Calculated properties

Calculations on AgGe2SbTe4 (Fmm2) with DFT-HSE06 yield a calculated least direct gap of 0.39 eV, a calculated band gap with spin-orbit coupling of 0.10 eV and a calculated least direct gap with spin-orbit coupling of 0.28 eV.

With DFT-HSE06, we obtain for Tm2MoO6 (C2/c) (remark: 4f levels left out) a calculated least direct gap of 3.29 eV.

Calculations on K3H2At3 (P-1) with DFT-HSE06 yield a calculated least direct gap of 4.31 eV, a calculated band gap with spin-orbit coupling of 3.40 eV and a calculated least direct gap with spin-orbit coupling of 3.40 eV.

Calculations on InAl3As4 (P-43m) with HSEsol yield a calculated least direct gap of 2.09 eV, a calculated band gap with spin-orbit coupling of 1.96 eV, a density of 4.35 g/cm³ and an energy above competing phases of 9 meV/atom.

With DFT-HSE06, we obtain for Bi4GeTe7 (P-3m1) a calculated least direct gap of 1.15 eV. As measured, it has a band gap of 0.21 eV (powder, temperature dependence of resistivity in the intrinsic region).

Calculations on Li4Nb3V3Sb2O16 (Cm) with DFT-HSE06 yield a calculated least direct gap of 1.80 eV.

With DFT-HSE06, we obtain for Ba2PmPaS6 (P2_1/c) (remark: 4f levels left out) a calculated least direct gap of 3.16 eV, a calculated band gap with spin-orbit coupling of 2.91 eV and a calculated least direct gap with spin-orbit coupling of 2.92 eV.

With r2SCAN+U, we obtain for KCr5O8 (C2/m) a calculated least direct gap of 2.92 eV.

With GW (G₀W₀@r2SCAN), we obtain for Si2(CN2)N2 (Aea2) a calculated least direct gap of 7.20 eV, a quasiparticle weight at valence top of 0.80 and a quasiparticle weight at conduction bottom of 0.83.

Calculations on ordered Bi2Te2.5S0.5 (Cm) with DFT-HSE06 yield a calculated least direct gap of 0.91 eV.

With DFT-HSE06, we obtain for B3 ZnO a calculated least direct gap of 2.41 eV and a calculated band gap with spin-orbit coupling of 2.38 eV. In experiments on ZnO (F-43m), the band gap is 3.27 eV (zinc blende).

Calculations on Rb4KBaMg8Ga8(NO)F48·2H2O (P1) with DFT-HSE06 yield a calculated least direct gap of 2.69 eV and a calculated band gap with spin-orbit coupling of 2.69 eV.